ErSF (P4/nmm)
functional: DFT-r2SCAN
vibrational entropy S_vib at T = 50 K: 6.3 J/(mol K)
vibrational entropy S_vib at T = 100 K: 22.8 J/(mol K)
vibrational entropy S_vib at T = 200 K: 56.7 J/(mol K)
vibrational entropy S_vib at T = 298 K: 81.9 J/(mol K)
vibrational entropy S_vib at T = 600 K: 131.4 J/(mol K)
vibrational entropy S_vib at T = 1000 K: 168.9 J/(mol K)

MoRu3 (P63/mmc)
functional: DFT-r2SCAN
vibrational entropy S_vib at T = 50 K: 5.6 J/(mol K)
vibrational entropy S_vib at T = 100 K: 32.4 J/(mol K)
vibrational entropy S_vib at T = 200 K: 84.4 J/(mol K)
vibrational entropy S_vib at T = 298 K: 120.4 J/(mol K)
vibrational entropy S_vib at T = 600 K: 187.6 J/(mol K)
vibrational entropy S_vib at T = 1000 K: 238.4 J/(mol K)

CaMgGeO4 (#62)
functional: DFT-r2SCAN
vibrational entropy S_vib at T = 50 K: 4.9 J/(mol K)
vibrational entropy S_vib at T = 100 K: 24.5 J/(mol K)
vibrational entropy S_vib at T = 200 K: 75.6 J/(mol K)
vibrational entropy S_vib at T = 298 K: 122.5 J/(mol K)
vibrational entropy S_vib at T = 600 K: 226.1 J/(mol K)
vibrational entropy S_vib at T = 1000 K: 310.1 J/(mol K)

BaSnP2Se8 (P-3)
functional: r2SCAN+rVV10
vibrational entropy S_vib at T = 50 K: 89 J/(mol K)
vibrational entropy S_vib at T = 100 K: 206 J/(mol K)
vibrational entropy S_vib at T = 200 K: 368 J/(mol K)
vibrational entropy S_vib at T = 298 K: 476 J/(mol K)
vibrational entropy S_vib at T = 600 K: 678 J/(mol K)
vibrational entropy S_vib at T = 1000 K: 828 J/(mol K)

NiAlCr4S8 (#216)
functional: DFT-r2SCAN
vibrational entropy S_vib at T = 50 K: 14 J/(mol K)
vibrational entropy S_vib at T = 100 K: 71 J/(mol K)
vibrational entropy S_vib at T = 200 K: 210 J/(mol K)
vibrational entropy S_vib at T = 298 K: 322 J/(mol K)
vibrational entropy S_vib at T = 600 K: 549 J/(mol K)
vibrational entropy S_vib at T = 1000 K: 722 J/(mol K)

FeSnSbO6 (#102)
functional: r2SCAN+U
vibrational entropy S_vib at T = 50 K: 5.4 J/(mol K)
vibrational entropy S_vib at T = 100 K: 29.7 J/(mol K)
vibrational entropy S_vib at T = 200 K: 92.7 J/(mol K)
vibrational entropy S_vib at T = 298 K: 151.2 J/(mol K)
vibrational entropy S_vib at T = 600 K: 282.6 J/(mol K)
vibrational entropy S_vib at T = 1000 K: 391.5 J/(mol K)

Nb5Si3 (#140)
functional: DFT-r2SCAN
vibrational entropy S_vib at T = 50 K: 8.8 J/(mol K)
vibrational entropy S_vib at T = 100 K: 48.0 J/(mol K)
vibrational entropy S_vib at T = 200 K: 135.2 J/(mol K)
vibrational entropy S_vib at T = 298 K: 201.6 J/(mol K)
vibrational entropy S_vib at T = 600 K: 332.0 J/(mol K)
vibrational entropy S_vib at T = 1000 K: 432.0 J/(mol K)

Na2Si2O5 (#60)
functional: DFT-r2SCAN
vibrational entropy S_vib at T = 50 K: 9.9 J/(mol K)
vibrational entropy S_vib at T = 100 K: 39.6 J/(mol K)
vibrational entropy S_vib at T = 200 K: 103.5 J/(mol K)
vibrational entropy S_vib at T = 298 K: 158.4 J/(mol K)
vibrational entropy S_vib at T = 600 K: 282.6 J/(mol K)
vibrational entropy S_vib at T = 1000 K: 387.0 J/(mol K)
experimental value: standard entropy 39.4 cal/(mol K) (α, 298 K)

K2YF5 (#62)
functional: DFT-r2SCAN
vibrational entropy S_vib at T = 50 K: 19.2 J/(mol K)
vibrational entropy S_vib at T = 100 K: 68.0 J/(mol K)
vibrational entropy S_vib at T = 200 K: 160.0 J/(mol K)
vibrational entropy S_vib at T = 298 K: 228.0 J/(mol K)
vibrational entropy S_vib at T = 600 K: 359.2 J/(mol K)
vibrational entropy S_vib at T = 1000 K: 459.2 J/(mol K)

η-MgZn2 (#194)
functional: DFT-r2SCAN
vibrational entropy S_vib at T = 50 K: 9.3 J/(mol K)
vibrational entropy S_vib at T = 100 K: 34.2 J/(mol K)
vibrational entropy S_vib at T = 200 K: 75.6 J/(mol K)
vibrational entropy S_vib at T = 298 K: 103.2 J/(mol K)
vibrational entropy S_vib at T = 600 K: 153.9 J/(mol K)
vibrational entropy S_vib at T = 1000 K: 192.0 J/(mol K)

L10 TiGa
functional: DFT-r2SCAN
vibrational entropy S_vib at T = 50 K: 3.2 J/(mol K)
vibrational entropy S_vib at T = 100 K: 15.6 J/(mol K)
vibrational entropy S_vib at T = 200 K: 40.2 J/(mol K)
vibrational entropy S_vib at T = 298 K: 57.8 J/(mol K)
vibrational entropy S_vib at T = 600 K: 91.4 J/(mol K)
vibrational entropy S_vib at T = 1000 K: 116.4 J/(mol K)

BaBe2Si2O7 (Pnma)
functional: DFT-r2SCAN
vibrational entropy S_vib at T = 50 K: 12 J/(mol K)
vibrational entropy S_vib at T = 100 K: 42 J/(mol K)
vibrational entropy S_vib at T = 200 K: 109 J/(mol K)
vibrational entropy S_vib at T = 298 K: 172 J/(mol K)
vibrational entropy S_vib at T = 600 K: 326 J/(mol K)
vibrational entropy S_vib at T = 1000 K: 464 J/(mol K)

rock-salt CaPo
functional: r2SCAN+rVV10
vibrational entropy S_vib at T = 50 K: 16.8 J/(mol K)
vibrational entropy S_vib at T = 100 K: 39.6 J/(mol K)
vibrational entropy S_vib at T = 200 K: 70.2 J/(mol K)
vibrational entropy S_vib at T = 298 K: 89.2 J/(mol K)
vibrational entropy S_vib at T = 600 K: 123.6 J/(mol K)
vibrational entropy S_vib at T = 1000 K: 149.0 J/(mol K)

SrPdIrO6 (P-31c)
functional: DFT-r2SCAN
vibrational entropy S_vib at T = 50 K: 16.2 J/(mol K)
vibrational entropy S_vib at T = 100 K: 50.4 J/(mol K)
vibrational entropy S_vib at T = 200 K: 119.7 J/(mol K)
vibrational entropy S_vib at T = 298 K: 180.0 J/(mol K)
vibrational entropy S_vib at T = 600 K: 313.2 J/(mol K)
vibrational entropy S_vib at T = 1000 K: 422.1 J/(mol K)

Nb2Co2InSb (I-42d)
functional: DFT-r2SCAN
vibrational entropy S_vib at T = 50 K: 11.4 J/(mol K)
vibrational entropy S_vib at T = 100 K: 48.6 J/(mol K)
vibrational entropy S_vib at T = 200 K: 123.0 J/(mol K)
vibrational entropy S_vib at T = 298 K: 175.8 J/(mol K)
vibrational entropy S_vib at T = 600 K: 276.6 J/(mol K)
vibrational entropy S_vib at T = 1000 K: 351.6 J/(mol K)

CrCl2 (Pnnm)
functional: r2SCAN+U
vibrational entropy S_vib at T = 50 K: 14.7 J/(mol K)
vibrational entropy S_vib at T = 100 K: 39.0 J/(mol K)
vibrational entropy S_vib at T = 200 K: 77.4 J/(mol K)
vibrational entropy S_vib at T = 298 K: 104.1 J/(mol K)
vibrational entropy S_vib at T = 600 K: 154.5 J/(mol K)
vibrational entropy S_vib at T = 1000 K: 192.3 J/(mol K)
experimental value: standard entropy 115.3 J/(mol K) (298.15 K, low-temperature calorimetry)

GaCrSnO6 (#102)
functional: r2SCAN+U
vibrational entropy S_vib at T = 50 K: 6.3 J/(mol K)
vibrational entropy S_vib at T = 100 K: 30.6 J/(mol K)
vibrational entropy S_vib at T = 200 K: 92.7 J/(mol K)
vibrational entropy S_vib at T = 298 K: 151.2 J/(mol K)
vibrational entropy S_vib at T = 600 K: 283.5 J/(mol K)
vibrational entropy S_vib at T = 1000 K: 392.4 J/(mol K)

stannite Cu2ZnSiTe4 (#121)
functional: r2SCAN+rVV10
vibrational entropy S_vib at T = 50 K: 47.2 J/(mol K)
vibrational entropy S_vib at T = 100 K: 122.4 J/(mol K)
vibrational entropy S_vib at T = 200 K: 233.6 J/(mol K)
vibrational entropy S_vib at T = 298 K: 306.4 J/(mol K)
vibrational entropy S_vib at T = 600 K: 442.4 J/(mol K)
vibrational entropy S_vib at T = 1000 K: 543.2 J/(mol K)

BaSi7N10 (Pc)
functional: DFT-r2SCAN
vibrational entropy S_vib at T = 50 K: 14 J/(mol K)
vibrational entropy S_vib at T = 100 K: 47 J/(mol K)
vibrational entropy S_vib at T = 200 K: 130 J/(mol K)
vibrational entropy S_vib at T = 298 K: 214 J/(mol K)
vibrational entropy S_vib at T = 600 K: 436 J/(mol K)
vibrational entropy S_vib at T = 1000 K: 639 J/(mol K)

PrBS3 (#33)
functional: DFT-r2SCAN
vibrational entropy S_vib at T = 50 K: 13.5 J/(mol K)
vibrational entropy S_vib at T = 100 K: 42.5 J/(mol K)
vibrational entropy S_vib at T = 200 K: 94.0 J/(mol K)
vibrational entropy S_vib at T = 298 K: 132.0 J/(mol K)
vibrational entropy S_vib at T = 600 K: 209.5 J/(mol K)
vibrational entropy S_vib at T = 1000 K: 270.5 J/(mol K)

YZnSn2 (#129)
functional: DFT-r2SCAN
vibrational entropy S_vib at T = 50 K: 29.6 J/(mol K)
vibrational entropy S_vib at T = 100 K: 74.0 J/(mol K)
vibrational entropy S_vib at T = 200 K: 134.8 J/(mol K)
vibrational entropy S_vib at T = 298 K: 173.2 J/(mol K)
vibrational entropy S_vib at T = 600 K: 241.6 J/(mol K)
vibrational entropy S_vib at T = 1000 K: 292.4 J/(mol K)

Ta3Se4 (#176)
functional: DFT-r2SCAN
vibrational entropy S_vib at T = 50 K: 23.8 J/(mol K)
vibrational entropy S_vib at T = 100 K: 79.8 J/(mol K)
vibrational entropy S_vib at T = 200 K: 175.0 J/(mol K)
vibrational entropy S_vib at T = 298 K: 238.7 J/(mol K)
vibrational entropy S_vib at T = 600 K: 357.7 J/(mol K)
vibrational entropy S_vib at T = 1000 K: 445.9 J/(mol K)

14H-SiC
functional: DFT-r2SCAN
vibrational entropy S_vib at T = 50 K: 0.2 J/(mol K)
vibrational entropy S_vib at T = 100 K: 1.4 J/(mol K)
vibrational entropy S_vib at T = 200 K: 7.8 J/(mol K)
vibrational entropy S_vib at T = 298 K: 16.2 J/(mol K)
vibrational entropy S_vib at T = 600 K: 40.4 J/(mol K)
vibrational entropy S_vib at T = 1000 K: 63.2 J/(mol K)
experimental value: SiC (phase not stated): standard entropy 16.54 J/(mol K) (298 K)

MnFeOTe (#11)
functional: DFT-r2SCAN
vibrational entropy S_vib at T = 50 K: 19.2 J/(mol K)
vibrational entropy S_vib at T = 100 K: 48.4 J/(mol K)
vibrational entropy S_vib at T = 200 K: 95.6 J/(mol K)
vibrational entropy S_vib at T = 298 K: 129.2 J/(mol K)
vibrational entropy S_vib at T = 600 K: 194.8 J/(mol K)
vibrational entropy S_vib at T = 1000 K: 244.8 J/(mol K)